DFT results

β-Si$_{3}$N$_{4}$ (space group P6$_{3}$/m), defect pair of magnesium incorporated on the silicon sublattice and titanium incorporated on the silicon sublattice / DFT-HSE06 (remark: some electrons of Mg_Si–Ti_Si(-3) may be the host's own; shallow levels aren't counted) / lowest stable charge: -3 e
orthorhombic Ca$_{2}$CuO$_{3}$ (space group Immm) / DFT-r2SCAN / bulk over shear modulus: 1.76 / longitudinal sound speed: 7.17 km/s / transverse sound speed: 4.07 km/s / mean sound speed: 4.53 km/s / Debye temperature: 582 K / minimum lattice thermal conductivity: 1.6 W/(m K) [observed: Debye temperature 521 K (single crystal, calorimetric, heat capacity)]
hexagonal FeV$_{4}$S$_{8}$ (space group P6$_{3}$/mmc) / DFT-r2SCAN / field gradient Vzz (Fe): 11.7 ×10²¹ V/m² / field gradient's asymmetry (Fe): 0.97
tetragonal Ni$_{6}$In$_{2}$C (space group P4/mmm) / DFT-r2SCAN / shear modulus: 65.3 GPa / Young's modulus: 174 GPa / Poisson ratio: 0.34 / density: 9.18 g/cm³ / hydrostatic bulk modulus: 176 GPa / universal anisotropy index: 0.27
Ni3B (space group Pnma) / DFT-r2SCAN / mean Bader basin volume (Ni): 9.9 Å³ / mean Bader basin volume (B): 6.9 Å³
rhombohedral Cd$_{6}$HgS$_{7}$ (space group R3m) / SG4 (remark: doubtful: it includes the strain energy of another functional's geometry) / formation energy: -0.49 eV/atom
Rb3PO4 (space group Pnma) / DFT-r2SCAN / distance to the next valence band: 0.00 eV
orthorhombic Ge$_{2}$S$_{3}$ (space group Pnma), selenium incorporated on the sulfur sublattice, 4c site (0.27, 0.25, 0.71), most favorable growth conditions for this defect / r²SCAN+rVV10 with HSE06 band edges / formation energy with Fermi level at valence band top (charge 0): 0.09 eV
ZrTi2Pt4Sb4 (space group I-42m), holes / r²SCAN + SOC (remark: The undoped crystal's own electrons and holes change the coefficient by 10 μV/K or more up to 10¹⁹ per cm³ at 900 K, and the second set's often at heavier doping and lower temperature too. Those values hang on the gap, and on giving electrons and holes the same relaxation time. HSE06 gives these bands a gap of 1.40 eV) / highest power factor over relaxation time (300 K): 15 ×10¹⁰ W/(m K² s) / highest power factor over relaxation time (600 K): 34 ×10¹⁰ W/(m K² s) / highest power factor over relaxation time (900 K): 45 ×10¹⁰ W/(m K² s)
Sr2RhTaO6 (space group I4/m), W on Ta's site / DFT-HSE06 / transition level above valence band (+1/0): 2.32 eV / transition level below conduction band (+1/0): 0.69 eV
monoclinic In$_{6}$Se$_{7}$ (space group P2$_{1}$/m) / r²SCAN+rVV10 / density: 6.16 g/cm³ / energy above competing phases: 16 meV/atom / cohesive energy: 3.32 eV/atom / states at Fermi level: 0.00 per eV per atom
rhombohedral Y$_{2}$Ni$_{3}$Ge (space group R$\bar{3}$m) / DFT-r2SCAN / volume: 15.9 Å³/atom
monoclinic W$_{2}$SeS$_{3}$ (space group Pm) / DFT-r2SCAN / Frohlich binding (hole): 0.3 meV / Frohlich binding (electron): 0.2 meV
trigonal U(HPO$_{3}$)$_{2}$ (space group P$\bar{3}$m1) / r²SCAN+rVV10 shifted to the HSE06 gap / refractive index at long wavelengths: 1.67 / electronic permittivity: 2.79 / refractive index at 589 nm: 1.69 / birefringence at long wavelengths: 0.074 / birefringence at 589 nm: 0.081 / Abbe number: 49
triclinic RbLiCuBr$_{4}$ (space group P$\bar{1}$) / r²SCAN+rVV10 / nearest neighbours (Cu–Br): 2.37 Å / nearest neighbours (Li–Br): 2.56 Å / nearest neighbours (Rb–Br): 3.48 Å
RuSn2H6 (space group Fm-3m) / DFT-HSE06 / computed least direct gap: 1.01 eV